defect chalcopyrite cadmium indium telluride by r2SCAN and r2SCAN+rVV10 → highest polar longitudinal frequency 185 cm-1
MgSn(BO3)2 [R-3, No. 148], Be atom occupying a B lattice site (Be_B) by r2SCAN with HSE06 band edges → transition level above valence band (0/-1) 2.00 eV, transition level below conduction band (0/-1) 3.85 eV
YCu5(10-10)/orthorhombic BiVO4(001) by r2SCAN+rVV10 with HSE06 band edges (remark: this method failed a lab check: a barrier's change between two metals on one substrate) → hole barrier 3.23 eV
Y3Ag2Ga [P4/mmm, No. 123] by r2SCAN → wavelength (dip in reflectance) 440 nm, reflectance (dip in reflectance) 40 %
Y2RuRh [Fm-3m, No. 225] by r2SCAN → interband ε2 (3 eV) 9.3, interband ε2 (5 eV) 9.8
CrUOSe2 [C2/m, No. 12] by r2SCAN → resistivity times mean free path along worst axis 137 ×10⁻¹⁶ Ω m², spin polarisation of current 100 %
Ca2TaVO6 [P-1, No. 2] by HSE06 → electronic permittivity 4.53, refractive index 2.13, birefringence 0.090, reflectance below the gap 0.130, electronic polarisability 15.1 Å³ per formula unit
NaLuTe2 [P3m1, No. 156], P3m1 ordering, 25% unlike pairs by PET-OMAD-S (machine-learned potential) → formation energy -0.90 eV per atom
CsHoZnTe3 [Cmcm, No. 63], structure relaxed with r2SCAN+rVV10 by PBE0 (remark: 4f levels left out) → computed least direct gap 2.74 eV [experimental value: band gap = 2.12 eV (approximate value)]
Fe3S [I-4] by r2SCAN → shear modulus 35.8 GPa, Young's modulus 98.8 GPa, Poisson ratio 0.38, density 6.75 g/cm³, hydrostatic bulk modulus 134 GPa, universal anisotropy index 0.62 [experimental value: shear modulus = 46 GPa (tetragonal, magnetic, powder, 300 K, NRIXS with equation of state), density = 7.033 g/cm³ (Cr3P type, 298 K), bulk modulus = 156 GPa (Cr3P type, 300 K, isothermal, fitted with K' = 3.8, NaCl B2 pressure scale, x-ray diffraction compression)]
Sr2PtTiO6 [I4/m], electrons by HSE06 + spin-orbit coupling → Seebeck coefficient at 600 K (doping 1e+18 per cm³) -635 μV/K, Seebeck coefficient at 600 K (doping 1e+19 per cm³) -438 μV/K, Seebeck coefficient at 600 K (doping 1e+20 per cm³) -247 μV/K, Seebeck coefficient at 600 K (doping 1e+21 per cm³) -98 μV/K
YAl2Sn [P4/mmm, No. 123] by r2SCAN (remark: metallic, and in good metals electrons carry most of the heat) → bulk over shear modulus 2.51, longitudinal sound speed 4.59 km/s, transverse sound speed 2.34 km/s, mean sound speed 2.62 km/s, Debye temperature 281 K, minimum lattice thermal conductivity 0.67 W/(m K)
a-InGaZnO4, N_i, arithmetic mean over sites by HSE06 (remark: this method failed its lab check; a learned potential made the glass) → effective correlation energy U (charge 0) 0.45 eV, effective correlation energy U (charge -1) 1.30 eV, effective correlation energy U (charge -2) -0.93 eV
Ti2Ni2AlBi [I-42d, No. 122], Ti vacancy (V_Ti), in the growth limit that most favours this defect by r2SCAN with HSE06 band edges (remark: further charges may be stable) → formation energy with Fermi level in mid gap 3.34 eV
V2Ni3Ru3 [Pmmm, No. 47] by r2SCAN → largest spin moment within a sphere 0.23 μB
Sc2SnP [R-3m, No. 166] by r2SCAN → electrons per atom (filled shells, Sc 3d) 1.9, band centre from the Fermi level (filled shells, Sc 3d) -2.35 eV, electrons per atom (filled shells, Sn 5s) 1.5, band centre from the Fermi level (filled shells, Sn 5s) -7.28 eV, electrons per atom (filled shells, Sn 5p) 3.0, band centre from the Fermi level (filled shells, Sn 5p) -2.14 eV
ZrMn2GeC [Cmcm, No. 63] by r2SCAN → resistivity times mean free path along worst axis 31.1 ×10⁻¹⁶ Ω m²
epsilon-Au3In by PET-OMAD-S (machine-learned potential) → volume 17.9 Å³ per atom [experimental value: volume = 17.98 Å³/atom (diffraction)]
MgZn6Ga12 [R-3, No. 148] by r2SCAN → formation energy 0.06 eV per atom
calcium diazenide [C2/c, No. 15] by r2SCAN (remark: metallic, and in good metals electrons carry most of the heat) → bulk over shear modulus 1.91, longitudinal sound speed 6.69 km/s, transverse sound speed 3.71 km/s, mean sound speed 4.14 km/s, Debye temperature 525 K, minimum lattice thermal conductivity 1.4 W/(m K)
AsTe5 [Cmmm, No. 65] by r2SCAN+rVV10 → states at Fermi level with spin-orbit coupling 0.44 per eV per atom
Ba3ScFe2O9 [P-3m1] by PBEsol+DMFT → largest lasting moment of a d shell in the paramagnet 3.427 μB, largest instantaneous moment of a d shell 3.632 μB
InAl5N4P2 [Cm, No. 8], Ge atom occupying an Al lattice site (Ge_Al) (site 3 of 5), substituted fraction x = 1/15 by r2SCAN (remark: doubtful: it includes the strain energy of another functional's geometry) → substitution energy 2.43 eV
CaTi2O4-type magnesium chromite by r2SCAN → isotropic shear modulus 106 GPa, isotropic Young's modulus 272 GPa, isotropic Poisson's ratio 0.279, elastic constant C11 395 GPa, elastic constant C12 124 GPa, elastic constant C13 78.1 GPa